[r2SCAN] Cl4LiMgNa (#74): sodium electric field gradient (Vzz) = 0.43 ×10²¹ V/m², asymmetry parameter η of the Na EFG tensor = 0.31, Na NQCC (absolute value) = 1.08 MHz, highest-frequency Na NQR line = 0.551 MHz, lithium electric field gradient (Vzz) = 0.031 ×10²¹ V/m², asymmetry parameter η of the Li EFG tensor = 0.17
[r2SCAN+DMFT at 600 K with a fixed double counting, paramagnetic] MnFeB2 (Pmc21), double counting: fixed, bands: r2scan, kelvin: 600: band gap of the paramagnetic state from DMFT = 0.0 eV, maximum instantaneous local moment along a single axis (DMFT) = 2.19 Bohr magnetons
[r2SCAN] antifluorite Be2C, calculated at 600 K: phonon frequency below which 50% of the heat is carried = 413 cm-1, phonon frequency below which 90% of the heat is carried = 648 cm-1
[r2SCAN + spin-orbit coupling] AgBi2O6Sb (#146): valence-band spin splitting Δv = 32 meV, conduction band spin-splitting energy = 410 meV
[r2SCAN] Ga6HfSc (#123): resistivity × MFP, worst axis = 13.8 ×10⁻¹⁶ Ω m²
[r2SCAN+rVV10] PdSb3 (#204): density of electronic states at εF = 0.54 per eV per atom
[r2SCAN+rVV10 shifted to the HSE06 gap] ILi3Te (#11): n at 589 nm along the indicatrix axis 6° from the crystallographic c axis = 2.05, principal refractive index at 589 nm (axis close to the bc-plane normal) = 2.07, nb(589 nm) = 2.07
[r2SCAN+rVV10] AuF6Zr (#2): shear modulus μ = 12.0 GPa, Young's modulus = 32.2 GPa, Poisson ratio = 0.34, D_calc = 5.64 g/cc, hydrostatic bulk modulus = 29.6 GPa, universal elastic anisotropy (AU) = 6.2
[rev-vdW-DF2] brucite Mg(OH)2 (P-3m1) (remark: without LO-TO splitting): highest optical phonon frequency at Γ = 3665 cm-1 [experiment: highest zone-centre phonon 3697 cm⁻¹ (brucite, powder, FTIR)]
[r2SCAN] D024 TiPd3 (P63/mmc), at 300 K: cubic anharmonicity of the forces at classical thermal amplitudes as a percentage of the harmonic term = 17, four-phonon scattering as a percentage of all scattering of heat-carrying phonons = 7, percentage of lattice thermal conductivity from wave-like tunnelling = 8
[r2SCAN] CoSn2 (110) (#140), terminated by Sn over 2 Co: workfunction = 4.44 eV
[PBEsol] MgPb2S2Se (#139): single-crystal elastic constant C13 = 21.61 GPa, single-crystal elastic constant C33 = 121.5 GPa, single-crystal elastic constant C44 = 7.00 GPa, Hill-averaged Poisson ratio = 0.330